compound & symmetry & system & functional & remark & result & experiment \\
\hline
RbSbCl2F4 & C2/m & - & DFT-r2SCAN & - & density ρ 3.38 g/cm^3; energy above the convex hull of competing phases 18 meV atom⁻¹; cohesive energy E_c 3.45 eV/atom & - \\
Li2ZnSiTe4 & I-42m & - & DFT-HSE06 & - & calculated minimum direct energy gap 1.83 eV; density ρ 4.43 g/cm^3 & - \\
AlB2-type HfB2 & P6/mmm & - & DFT-r2SCAN & - & N(E) within ~0.2 eV of E_F 0.097 states/eV per atom; Voigt–Reuss–Hill shear modulus 253.1 GPa; modulus of elasticity (Hill average) 571.6 GPa; elastic stiffness coefficient c11 621.2 GPa; elastic stiffness coefficient c12 65.99 GPa; elastic stiffness coefficient c13 121.9 GPa & shear modulus 223 GPa (ceramic), Young's modulus 497 GPa (polycrystal) \\
Na3AgSn & P-6m2 & - & r2SCAN+rVV10 & - & atomic volume 28.8 Å3/atom & - \\
Au & Fm-3m & - & SCAN & - & atomic volume 17.1 Å3/atom & volume 16.96 Å³/atom (diffraction) \\
Co3Fe4AlO12 & R3c & - & r2SCAN+U & - & E_form -1.68 eV/atom & - \\
NiCd2 & P4/mmm & - & DFT-r2SCAN & - & net magnetization 0.00 μB per atom & - \\
NaCl-type rubidium chloride & - & - & RPBE & - & directionally averaged hole effective mass (harmonic mean) 2.344 m_e & - \\
ZrTa2C3 & I4/mmm & - & DFT-PBEsol & - & N(E) within ~0.2 eV of E_F 0.298 states/eV per atom; direction-averaged Drude plasma frequency 6.682 eV; ab-plane unscreened plasma frequency 6.595 eV; Drude ħω_p (c-axis component) 6.851 eV; direction-averaged resistivity scaling figure of merit (ρ_0λ) 9.158 10⁻¹⁶ Ω m²; ρ_0λ within the basal plane 9.350 10⁻¹⁶ Ω m² & - \\
Mo3Ni & Pm-3m & - & EAM (force field) & - & lowest optical phonon frequency at Γ (imaginary shown as negative) 127.1 cm-1 & - \\
KMoF6 & P42/mcm & - & DFT-PBE & - & net magnetization 0.00 μB per atom & - \\
YbPb & P4/mmm & - & DFT-r2SCAN & - & electron-phonon resistivity at 300 K 15.1 μΩ cm & - \\
Li10Hf2MoN8 & P2_1/m & - & DFT-r2SCAN & - & electronic contribution to the dielectric constant from r2SCAN 5.56 & - \\
Te & R-3m & - & DFT-PBE & - & density ρ 6.47 g/cm^3; energy above the convex hull of competing phases 45 meV atom⁻¹; cohesive energy E_c 2.37 eV/atom; Fermi-level density of states 0.59 per eV per atom & Te (P3121): cohesive energy 46 kcal/mol (heat of sublimation); Te (metallic, P3121): density 6.25 g/cm³ (293 K) \\
Rb2LiMoCl6 & R-3m & - & PBEsol+DMFT at 600 K, paramagnetic & - & max. long-lived local moment m_z (DMFT, PM phase) 2.8 μB; calculated energy gap of the paramagnetic state from dynamical mean-field theory 1.8 eV & - \\
Th2NF5 & I41/amd & - & DFT-HSE06 & - & calculated minimum direct energy gap 5.18 eV & - \\
HfRuPdSi2 & I-4m2 & - & DFT-r2SCAN & - & E_form -0.73 eV/atom & - \\
cubic aluminum phosphide & - & biaxially strained by -3% in the (001) plane & GFN1-xTB (tight binding) & - & atomic volume 20.8 Å3/atom & - \\
TiCuAl & P3m1 & - & EAM (force field) & - & incompressibility 89 GPa & - \\
NiFeO2(OH) & R3m & - & r2SCAN+rVV10 & - & atomic volume 9.2 Å3/atom & - \\
HgInGaTe4 & I-4 & - & DD-r2SCANH with spin-orbit coupling & - & calculated E_g 1.24 eV & - \\
NaMo6Se2S6 & R-3 & - & DFT-r2SCAN & the magnetic order is undecided & net magnetization 0.08 μB per atom & - \\
potassium metathiosilicate (K2SiS3) & C2/m & - & DFT-HSE06 & - & calculated E_g 3.78 eV & - \\
YSc5N6 & P-3m1 & - & PET-MAD-S 1.6 (machine-learned potential) & - & elastic stiffness coefficient c44 157.3 GPa; VRH Poisson's ratio 0.169 & - \\
antifluorite Li2Se & Fm-3m & at 8 GPa & DFT-PBEsol & - & unit cell dimension a 5.661 angstrom; density ρ 3.400 g/cm^3; mean distance to the closest neighbouring atom 2.451 angstrom; shortest bond length from Li to its first coordination sphere 2.451 angstrom; longest Li–neighbour distance in the first coordination sphere 2.451 angstrom; change in cell volume -15.07 % & Li2Se (Fm-3m) at ambient pressure: a = 5.999 Å (293 K, powder X-ray diffraction), density 2.91 g/cm³ \\
NiRuAl2 & P4/mmm & - & DFT (LDA) & - & atomic volume 12.2 Å3/atom & - \\
HfF2 & I4/mmm & - & DFT-PBEsol & - & lowest optical phonon frequency at Γ (imaginary shown as negative) 136.3 cm-1 & - \\
zinc blende lithium fluoride & - & - & DFT-r2SCAN & - & net magnetization 0.00 μB per atom & - \\
CdZn2SSe2 & P3m1 & at 1 GPa & DFT-PBEsol & doubtful & static dielectric constant κ 10.0 & - \\
NaI4Br5 & I-4 & - & DFT-PBE & - & atomic volume 69.3 Å3/atom & - \\
BaGaH4F & R3 & - & DFT-r2SCAN & - & E_form -1.05 eV/atom & - \\
zinc silicon nitride (ZnSiN2) & P3m1 & - & DFT-PBEsol & doubtful & static dielectric constant κ 10.6 & - \\